Calculated properties

Rb2SnSb2Se6 in P-3
functional: hybrid DFT (HSE06)
computed energy gap: 1.32 eV

pyrite-type platinum diarsenide
functional: HSE06+SOC
intrinsic carrier density at 600 K: 8.3e+16 cm^-3
intrinsic carrier density at 900 K: 1.4e+18 cm^-3

Al(111) on TaN(10−11) (ε-TaN structure)
functional: r2SCAN+rVV10
remark: this method failed its lab check
interface separation energy: 2.63 J/m^2
W_adh (upper limit 2 × metal surface energy): 2.06 J/m^2
θc: 0 °

CSi4 in C2/m
functional: DFT (LDA)
electronic density of states near the Fermi level (within about 0.2 eV): 0.096 states/eV per atom

triclinic bismuth orthoniobate
functional: hybrid DFT (HSE06)
computed energy gap: 3.85 eV
experiment: band gap 3.36 eV (powder, diffuse reflectance)

Mn2WGe in I4/mmm
functional: DFT (r2SCAN)
interband imaginary permittivity ε″ at 0.5 eV: 58
interband imaginary permittivity ε″ at 0.75 eV: 47
interband imaginary permittivity ε″ at 1 eV: 47
interband imaginary permittivity ε″ at 1.25 eV: 41
interband imaginary permittivity ε″ at 1.5 eV: 31
interband imaginary permittivity ε″ at 2 eV: 28

Sr4Cu2O7 in P21/c
functional: r2SCAN+U
average volume per atom: 13.9 Å³/atom

PrRu4P12 in Im-3
functional: revPBE
shear modulus of a randomly oriented polycrystal: 98.4 GPa
tensile modulus (isotropic): 244 GPa
isotropic transverse contraction ratio: 0.242
C11: 285 GPa
C12: 94.6 GPa
C13: 94.6 GPa